When glassy silicon aluminum oxynitride (Al/(Si+Al) = 0.23, N/(N+O) = 0.4) is calculated with r2SCAN meta-GGA (remark: a learned potential made the glass), the formation energy is -2.104 eV/atom.
When MnCr2S4 [C2/m] is calculated with r2SCAN meta-GGA, the largest spin moment within a sphere is 4.23 μB. Experimentally, MnCr2S4 (Fd-3m) has an ordered moment of 4.7 μB (powder, for Mn, 4.2 K, neutron diffraction).
When Ca4Mg2As2BiSb [Cm] (+1% uniaxial strain along [001]) is calculated with DFT-LDA, the theoretical smallest direct gap is 0.924 eV.
We ran r2SCAN+rVV10, harmonic on Os4Te3Se5 [Pm] and found that its root-mean-square displacement of Te along one axis at 298 K by r2SCAN with dispersion forces is 0.056 Å.